Computed values

- AgPdZn2 (#10): PBEsol density of states within about 0.4 eV of the Fermi energy 0.288 states/eV per atom, excess enthalpy over a mechanical mixture of R-3m AgZn and R-3m PdZn -13.74 meV/atom
- rock-salt ZrN (Fm-3m): r2SCAN density of states within about 0.4 eV of the Fermi energy 0.320 states/eV per atom, free-carrier plasma energy averaged over all directions 8.905 eV, orientation-averaged ρλ product 6.689 10⁻¹⁶ Ω m²; vs expt.: ZrN (Fm-3m): plasma energy 8.07 eV (film, 295 K, Drude-Lorentz fit to published optical spectra)